Computed values

According to HSE06, PbS<sub>4</sub>Sc<sub>2</sub> (Pnma, orthorhombic) has an optical dielectric constant of 7.89, a refraction index of 2.81, a birefringence Δn of 0.016, a below-bandgap Fresnel reflectance of 0.226 and an electronic polarisability of 25.3 Å³ per formula unit.
At the r2SCAN+rVV10 level, Cd<sub>2</sub>ZrF<sub>8</sub>·6H<sub>2</sub>O (C2/c, monoclinic) shows an effective mass of electrons of 0.57 mₑ.
At the r2SCAN shifted to the HSE06 gap level, Ag<sub>3</sub>LiO<sub>8</sub>Pd<sub>3</sub> (C2/m, monoclinic) shows a theoretical offset of the absorption onset above the band gap of 0.21 eV, a lowest photon energy with direct absorption coefficient α<sub>dir</sub> ≥ 10 μm⁻¹ of 2.52 eV, a direct-transition absorption coefficient α(589 nm) of 5.3 per μm and an ideal PCE at 0.5 μm absorber thickness (direct transitions only) of 26.0 %.
According to r2SCAN, AgCuMg<sub>3</sub>PdY<sub>3</sub> (P-6, hexagonal) has a volume of 22 Å^3/atom.
At the r2SCAN + SOC level, CuPbTm (P6<sub>3</sub>mc, hexagonal) (remark: The undoped crystal's own electrons and holes change the coefficient by 10 μV/K or more up to 10²⁰ per cm³ at 300 K, up to 10²¹ at 600 K and up to 10²¹ at 900 K, and the second set's often at heavier doping and lower temperature too. Those values, of which some even have their sign reversed, hang on the overlap, and on giving electrons and holes the same relaxation time. r2SCAN can close a real gap. In the DFT code and without spin-orbit coupling, HSE06 gives these bands no gap) shows a conductivity-to-relaxation-time ratio (undoped, a direction, 300 K) of 110 ×10¹⁸ per Ω m s, a conductivity-to-relaxation-time ratio (undoped, a direction, 600 K) of 110 ×10¹⁸ per Ω m s, a conductivity-to-relaxation-time ratio (undoped, a direction, 900 K) of 110 ×10¹⁸ per Ω m s, an undoped electrical conductivity over relaxation time along the c axis at 300 K of 38 ×10¹⁸ per Ω m s, an undoped electrical conductivity over relaxation time along the c axis at 600 K of 39 ×10¹⁸ per Ω m s and an undoped electrical conductivity over relaxation time along the c axis at 900 K of 41 ×10¹⁸ per Ω m s.
According to r2SCAN+U, NH5VSe2O7 (P21/m) has a C<sub>46</sub> of -9.9 GPa.
At the r2SCAN with HSE06 band edges level, O on F's site in SrZnF4 (I41/a) shows a full width at half maximum of the emission band at 300 K for electron capture at charge 0 of 0.85 eV.
When Pd3Zr (P63/mmc) is measured, the formation enthalpy is -337.6 kJ/mol, or -0.8747 eV/atom (powder, direct synthesis calorimetry). At the LAK level, D024 Pd<sub>3</sub>Zr (P6<sub>3</sub>/mmc, hexagonal) shows a ΔH<sub>f</sub> of -0.7 eV per atom.
At the r2SCAN level, HfPt<sub>4</sub>Si<sub>2</sub>Y (P-6m2, hexagonal) shows a basal-plane resistivity due to electron-phonon scattering at 300 K of 8.692 μΩ·cm, a c-axis ρ<sub>e</sub>-ph at 300 K of 112.1 μΩ·cm, an electron-phonon interaction constant lambda of 0.171 and an electron MFP at 300 K of 22.18 nm.
At the LDA level, Au<sub>2</sub>In<sub>2</sub>S<sub>3</sub>Te (C2, monoclinic) (remark: doubtful: it includes the strain energy of another functional's geometry) shows a ΔH<sub>f</sub> of -0.3 eV per atom.
According to r2SCAN+rVV10, orthorhombic nickel germanide (001) grown on cubic NbRh<sub>3</sub> (100) has a W<sub>sep</sub> of 3.74 J/m², a minimum atom–atom distance between film and substrate of 2.32 Å and a contact potential difference Φ(film) − Φ(substrate) of -0.29 eV.
At the PBE+D3 level, AsCs<sub>3</sub>Nb<sub>2</sub>Se<sub>11</sub> (Cc, monoclinic) shows a ΔH<sub>f</sub> of -0.7 eV per atom.
According to r2SCAN, Rh<sub>9</sub>Ti<sub>2</sub>W (R3m, rhombohedral) has a mean ε2 over 800–2500 nm (interband only, no Drude term) of 50.
At the r2SCAN with HSE06 band edges level, Al<sub>Pb</sub> in Na<sub>4</sub>O<sub>4</sub>Pb (P-1, triclinic) shows a ZPL (e⁻ capture at q = 0) of 0.62 eV, a reorganisation energy λ for electron capture by a centre of charge 0 of 0.75 eV, an average phonon energy ⟨ħω⟩ for electron trapping at a defect of charge 0 of 51 meV, a lower limit of the Huang-Rhys parameter for electron capture at q = 0 of 14.6 and a classical energy barrier to non-radiative electron capture by the defect in charge state 0 of 0.01 eV.
According to r2SCAN + SOC, AgLaSn<sub>2</sub>Te<sub>4</sub> (P2/m, monoclinic) has a VB spin splitting of 0.00 meV, a linear-in-k valence-band spin-splitting parameter of 0.00 eV Å, a conduction-band spin splitting Δ<sub>c</sub> of 0.00 meV and a spin-splitting coefficient α for conduction electrons of 0.00 eV Å.
At the r2SCAN level, RuTa on amorphous HfSiO4 (remark: a learned potential made the glass) shows a work function of the metal surface exposed by separating the interface of 4.089 eV and an unrelaxed W<sub>sep</sub> of 1.857 J/m².
At the r2SCAN+rVV10 level, the (10-10) face of Cd<sub>3</sub>STe<sub>2</sub> (P3m1, trigonal) shows a specific surface energy of 0.5 J/m².
At the r2SCAN level, AlGa<sub>6</sub>In (P4/mmm, tetragonal) shows an imaginary part of the interband dielectric function at 3 eV of 5.0 and an imaginary part of the interband dielectric function at 5 eV of 1.1.
At the r2SCAN level, AlGd<sub>3</sub>S<sub>7</sub>Zn (P6<sub>3</sub>, hexagonal) shows a shear modulus μ of 32.6 GPa, a Young's modulus (Y) of 82.2 GPa, a Poisson's ratio ν of 0.26, a D<sub>calc</sub> of 5.09 g/cm^3, a bulk modulus under hydrostatic loading of 57.1 GPa and a Ranganathan–Ostoja-Starzewski anisotropy index of 0.27.
According to r2SCAN with HSE06 band edges, Os on AlP(110) (remark: this method failed a lab check: a barrier's change between two contacts on one III–V crystal; this method failed a lab check: a barrier's change between two nitrides or other such compounds on Si or Ge) has a Schottky barrier Φ<sub>n</sub> of 0.43 eV and a Schottky barrier Φ<sub>p</sub> of 1.83 eV.
According to r2SCAN, Ca<sub>2</sub>K<sub>3</sub>O<sub>6</sub>Sb (C2/m, monoclinic) has a D<sub>calc</sub> of 3.80 g/cm^3, a decomposition energy ΔE<sub>d</sub> (compound minus competing phases) of -31 meV/atom and an E<sub>coh</sub> of 4.46 eV per atom.
According to r2SCAN, AuPb<sub>4</sub>Rb<sub>3</sub> (Pmmn, orthorhombic) has a volume of 42 Å^3/atom.
According to HSE06, HgP<sub>2</sub> (P6<sub>3</sub>/mmc, hexagonal) has a theoretical lowest direct bandgap of 0.51 eV.
At the r2SCAN level, the (112) face of GaMnN<sub>2</sub> (I-42d, tetragonal) shows a specific surface energy of 1.4 J/m².
According to r2SCAN, nickel monosilicide on silicon (001), with segregated H has an interfacial energy σ of 1.36 J/m².
According to r2SCAN+D4, CdSiTe3 (P-31m) has a D<sub>calc</sub> of 5.72 g/cm^3 and a DOS at E<sub>F</sub> of 0.761 per eV per atom.
According to r2SCAN, KS<sub>6</sub>Ta<sub>3</sub> (P-62m, hexagonal) has a D<sub>calc</sub> of 5.37 g/cm^3, a decomposition energy ΔE<sub>d</sub> (compound minus competing phases) of -31 meV/atom, an E<sub>coh</sub> of 5.59 eV per atom and a DOS at E<sub>F</sub> of 0.43 per eV per atom.
At the PET-OMat-S (machine-learned potential) level, N<sub>2</sub>RuTaZr (R3m, rhombohedral) shows a volume of 12 Å^3/atom.
According to r2SCAN, Se<sub>7</sub>Y<sub>4</sub> (P-42m, tetragonal) has an abs. cross section per particle volume (small sphere in water, 400–700 nm) of 4.9 μm²/μm³ and an abs. cross section per particle volume (small sphere in water, 700–1350 nm) of 20 μm²/μm³.
At the r2SCAN level, MgTaPd4 (C2/m) shows an optical dielectric constant (real part, 633 nm) of 2.6 and an ε″(633 nm) of 22.
At the r2SCAN level, AgGe2O2(AsO4) (C2/c) shows an electron effective mass in a direction tilted 7 degrees from the perpendicular to the ab plane of 1.1 mₑ, a b-axis electron effective mass of 1.2 mₑ and a conduction-band effective mass at 7° from the a axis of 2.5 mₑ.
According to r2SCAN, BBaF<sub>6</sub>Rb (P1, triclinic) has a volume of 16 Å^3/atom.